Simulation summary

scheelite-type calcium molybdate [I41/a] was studied in DFT-PBEsol, where its shear modulus of a randomly oriented polycrystal equals 36.7 GPa, its isotropic Young's modulus equals 95.8 GPa, its Poisson coefficient ν in the isotropic approximation equals 0.304, its C11 equals 144 GPa, its C12 equals 64.2 GPa and its C13 equals 48.8 GPa. In the lab, CaMoO4 (I41/a) shows a shear modulus of 39.9 GPa (powellite, single crystal, 298 K, isotropic average), a Young's modulus of 103 GPa, a Poisson's ratio of 0.291 (293 K, Hill average from single-crystal elastic constants), a C11 of 145 GPa (tetragonal 4/m, single crystal), a C12 of 64.8 GPa (single crystal, 293 K) and a C13 of 48.43 GPa (single crystal).

Within DFT-r2SCAN, B1 lead selenide is found to have a shear modulus of a randomly oriented polycrystal of 29.5 GPa, an isotropic Young's modulus of 74.4 GPa, a C11 of 129 GPa, a C12 of 13.2 GPa, a C13 of 13.2 GPa and a C33 of 129 GPa. Experiment gives PbSe (Fm-3m) a shear modulus of 25.9 GPa (clausthalite), a Young's modulus of 65.2 GPa (300 K, ultrasonic pulse-echo), a C11 of 124 GPa (300 K) and a C12 of 19.3 GPa (rock salt, 298 K).

kieserite-type FeSO4·H2O was studied in vdW-DF-cx, where its shear modulus of a randomly oriented polycrystal equals 25.5 GPa, its isotropic Young's modulus equals 65.7 GPa, its Poisson coefficient ν in the isotropic approximation equals 0.286, its C11 equals 130 GPa, its C12 equals 57.8 GPa and its C13 equals 33.1 GPa.

terbium iron garnet [Ia-3d] was studied in DFT-PBE, where its shear modulus of a randomly oriented polycrystal equals 66.6 GPa, its isotropic Young's modulus equals 174 GPa, its Poisson coefficient ν in the isotropic approximation equals 0.304, its C11 equals 236 GPa, its C12 equals 103 GPa and its C13 equals 103 GPa.

Within BLYP, rock-salt quicklime is found to have a shear modulus of a randomly oriented polycrystal of 72.0 GPa, an isotropic Young's modulus of 175 GPa, a Poisson coefficient ν in the isotropic approximation of 0.214, a C11 of 190 GPa, a C12 of 57.8 GPa and a C13 of 57.8 GPa. Experimentally, CaO (Fm-3m) has a shear modulus of 80.59 GPa (lime, 298 K), a Young's modulus of 200 GPa (ceramic), a Poisson's ratio of 0.21 (isotropic average of measured elastic constants), a C11 of 223 GPa (NaCl type, single crystal, 298 K, adiabatic) and a C12 of 62 GPa.

LaRu4P12 [Im-3] was studied in vdW-DF2, where its shear modulus of a randomly oriented polycrystal equals 86.2 GPa, its isotropic Young's modulus equals 209 GPa, its Poisson coefficient ν in the isotropic approximation equals 0.214, its C11 equals 232 GPa, its C12 equals 67.2 GPa and its C13 equals 67.2 GPa.

Cr3Si-type trimolybdenum silicide was studied in r2SCAN+rVV10, where its shear modulus of a randomly oriented polycrystal equals 143 GPa, its isotropic Young's modulus equals 365 GPa, its Poisson coefficient ν in the isotropic approximation equals 0.275, its C11 equals 509 GPa, its C12 equals 151 GPa and its C13 equals 151 GPa. In the lab, it shows a Young's modulus of 294.2 GPa (293 K) and a C11 of 505 GPa (single crystal, nanoindentation).

Within HSEsol, bixbyite indium(III) oxide [Ia-3] is found to have a shear modulus of a randomly oriented polycrystal of 69.1 GPa, an isotropic Young's modulus of 184 GPa, a Poisson coefficient ν in the isotropic approximation of 0.333, a C11 of 273 GPa, a C12 of 138 GPa and a C13 of 138 GPa. Measurements on In2O3 (phase not stated) find a Young's modulus of 160.03 GPa (film, 298 K, crystallised by plasma bombardment at -800 V bias, on glass, 30 nm indentation depth, nanoindentation).

Nb2SnC MAX phase [P63/mmc] was studied in LAK, where its shear modulus of a randomly oriented polycrystal equals 79.0 GPa, its isotropic Young's modulus equals 203 GPa, its Poisson coefficient ν in the isotropic approximation equals 0.284, its C11 equals 243 GPa, its C12 equals 88.6 GPa and its C13 equals 124 GPa. When it is measured, the Young's modulus is 216 GPa.